Simulation summary

When Cl2O5W2 (C2/c) is calculated with r2SCAN+rVV10, the formation energy is -2.04 eV per atom.

As measured, unstrained AlN (P63mc) has a thermal conductivity of 260 W/(m K) (substrate ceramic) and a thermal conductivity of 250 W/(m K) (ceramic). As measured, unstrained AlN (wurtzite, P63mc) has a thermal conductivity of 2.85 W/(cm K) (300 K, highest measured value). When wurtzite AlN (P63mc) (+1% biaxial strain in the (0001) plane) is calculated with PBEsol, the lowest optical phonon at the zone centre (negative if imaginary) is 237.3 cm⁻¹, the mean lattice thermal conductivity at 300 K is 281.2 W/(m K), the lattice thermal conductivity across the c axis at 300 K is 289.4 W/(m K), the lattice thermal conductivity along the c axis at 300 K is 264.8 W/(m K) and the mean lattice thermal conductivity at 300 K with a single isotope of each element is 281.5 W/(m K).

We ran r²SCAN on Au5MgPr2Zn2 (R-3m) and found that its density is 11.36 g/cm³, its energy above competing phases is 54 meV/atom and its states at Fermi level is 0.56 per eV per atom.

When TaNi3 (Pmmn) is calculated with PBE, the density is 11.98 g/cm³, the energy above competing phases is -106 meV/atom, the cohesive energy is 5.97 eV/atom and the states at Fermi level is 0.64 per eV per atom.

When O6P2Sr (C2) is calculated with r²SCAN, the calculated least direct gap is 6.12 eV.

When Co5FeGe4 (Cm) is calculated with PBE, the density is 8.12 g/cm³, the energy above competing phases is 37 meV/atom, the cohesive energy is 4.65 eV/atom and the states at Fermi level is 0.75 per eV per atom.

We ran r2SCAN+rVV10 on IMnSe (Pmmn) and found that its density is 5.17 g/cm³, its energy above competing phases is 72 meV/atom, its cohesive energy is 3.22 eV/atom and its states at Fermi level is 0.65 per eV per atom.

In the lab, GePdTi (P-62m) at ambient pressure shows a volume of 15.52 Å³/atom (293 K, diffraction). We ran LDA on half-Heusler GePdTi (at 5 GPa) and found that its volume is 16.1 Å³ per atom.

When AgAuPd2Sn (P3m1) is calculated with r²SCAN, the density is 11.19 g/cm³, the mean distance to the nearest neighbour is 2.693 Å, the lattice constant a is 4.434 Å, the lattice constant c is 5.545 Å and the mean distance from the Ag site to its 8 nearest neighbours is 2.868 Å.

We ran PET-MAD-S 1.6 (machine-learned potential) on alpha-Li2O (+1% biaxial strain in the (111) plane) and found that its energy relative to the unstrained cell is 1.027 meV/atom and its mean in-plane stress, positive in tension is 2.073 GPa.

In experiments on Ga2O3 (α, corundum, R-3c) at ambient pressure, the band gap is 5.1 eV. We ran GLLB-SC on corundum-type Ga2O3 (at 3 GPa) and found that its calculated band gap is 5.05 eV.

When CoF6Ni (C2/c) is calculated with r2SCAN+U, the largest atomic moment is 1.69 μB, the magnetisation is 0.37 T and the lead of parallel spins over the best other order is 15 meV per magnetic atom.

We ran r²SCAN on EuGe2Mg2 (P4/mmm) and found that its density is 5.14 g/cm³, its energy above competing phases is 24 meV/atom, its cohesive energy is 3.19 eV/atom and its states at Fermi level is 0.46 per eV per atom.

We ran r2SCAN+rVV10 on O8SeTe3 (P21) and found that its lowest optical vibration at Γ is 45 cm⁻¹, its highest vibration at Γ, with the longitudinal shift is 903 cm⁻¹ and its least principal static permittivity is 17.56.

When TaRhCo2 (P4/mmm) is calculated with r²SCAN, the density of states within about 0.2 eV of the Fermi level is 0.646 states/eV per atom, the mean Fermi velocity is 3.560 10⁵ m/s, the Drude plasma energy (mean over directions) is 4.634 eV, the Drude plasma energy (in the basal plane) is 4.581 eV, the Drude plasma energy (along c) is 4.738 eV and the resistivity times mean free path, ρλ (mean over directions) is 10.82 10⁻¹⁶ Ω m².

In experiments on CuSO4 (Pnma), the ordered moment is 1 μB (powder, for Cu, neutron diffraction). When CuSO4 (Pnma) is calculated with r2SCANh, the largest atomic moment is 0.77 μB, the magnetisation is 0.00 T and the lead of parallel spins over the best other order is -8 meV per magnetic atom.